First-principles data

Crystal  Space group  Case  lab value  Method  Result
C3H20N4O10  Fmm2  pressure: 4 GPa  C3H20N4O10 (Fmm2): a = 7.192, b = 15.891, c = 10.491 Å (diffraction, on the paper's own axes)  r2SCAN+D3(BJ)  a-axis lattice constant 6.458 Å; lattice constant b 15.44 Å; cell length c 10.41 Å; crystal density 1.743 g/cm³; mean NN distance 1.089 Å; shortest O–X distance (X in the first shell) 0.976 Å
Nb3Rh2Pt  P4/mmm  -  -  r2SCAN  electric field gradient (EFG) Vzz at rhodium nuclei 3.47 ×10²¹ V/m²; η of the EFG at Rh 0.00